Computed values

* Ba3GeS5 (space group I4/mcm): r2SCAN+rVV10 heat capacity at constant volume (50 K) 86.4 J/(mol K), heat capacity at constant volume (100 K) 149.4 J/(mol K), heat capacity at constant volume (200 K) 194.4 J/(mol K), heat capacity at constant volume (298 K) 208.8 J/(mol K), heat capacity at constant volume (600 K) 220.5 J/(mol K), heat capacity at constant volume (1000 K) 223.2 J/(mol K)
* ordered Cd0.5Zn0.5Se0.5Te0.5 (space group R3m, #160): PET-OMAD-S (machine-learned potential) lowest Γ-point phonon frequency excluding acoustic modes (imaginary reported as negative) 36.08 cm^-1, mean linear thermal expansivity at 300 K 7.170 ppm/K, Grüneisen parameter at 300 K 0.747, Cp (300 K) 48.32 J/(mol K), S_298.15 83.74 J/(mol K)
* IrSi3Th (space group I4mm, #107): DFT (r2SCAN) E above hull 0.0 meV per atom, crystal binding energy relative to isolated atoms 6.27 eV atom⁻¹, density of states at the Fermi level 0.35 per eV per atom, bare Sommerfeld coefficient 4.20 mJ/(mol K²), ρ_calc 9.54 g/cm³, E_form (SOC) -0.853 eV atom⁻¹
* amorphous Ti66La34 oxide: r2SCAN+rVV10 (remark: a learned potential made the glass) vibrational contribution to the entropy at 300 K 2.39 k_B per atom, zero-point energy per atom 67.8 meV per atom
* CoCr2Ir (space group P4/mmm, #123): DFT (r2SCAN) E above hull 105 meV per atom, crystal binding energy relative to isolated atoms 4.73 eV atom⁻¹, density of states at the Fermi level 0.98 per eV per atom, bare Sommerfeld coefficient 9.28 mJ/(mol K²), ρ_calc 11.61 g/cm³, E_form (SOC) -0.024 eV atom⁻¹
* YTaSn (space group P4/nmm): DFT (r2SCAN) E above hull 107 meV per atom, crystal binding energy relative to isolated atoms 5.58 eV atom⁻¹, density of states at the Fermi level 0.39 per eV per atom, bare Sommerfeld coefficient 2.76 mJ/(mol K²), ρ_calc 9.04 g/cm³, E_form (SOC) -0.472 eV atom⁻¹
* CuPRu (space group F-43m, #216): PET-OMAD-S (machine-learned potential) lowest Γ-point phonon frequency excluding acoustic modes (imaginary reported as negative) 226.0 cm^-1, mean linear thermal expansivity at 300 K 8.626 ppm/K, Grüneisen parameter at 300 K 1.852, Cp (300 K) 67.59 J/(mol K), S_298.15 79.98 J/(mol K)
* AsCo (space group Pnma, #62), double counting: fixed, bands: pbesol, kelvin: 600: PBEsol+DMFT at 600 K with a fixed double counting, paramagnetic energy gap from paramagnetic DMFT 0.0 eV, effective mass enhancement from dynamical mean-field theory 1.40, electronic specific heat coefficient γ per formula unit from dynamical mean-field theory 5.6 mJ/(mol K²), largest long-lived local moment along one axis in paramagnetic DMFT 0.20 Bohr magnetons, largest DMFT instantaneous local moment m_inst along the spin quantisation axis 1.38 Bohr magnetons [measured: AsCo (Pnma): band gap 0 eV (a metal, no gap), Sommerfeld coefficient 6.84 mJ/(mol K²) (from 4.5 to 7 K, from the heat capacity, on a single crystal)]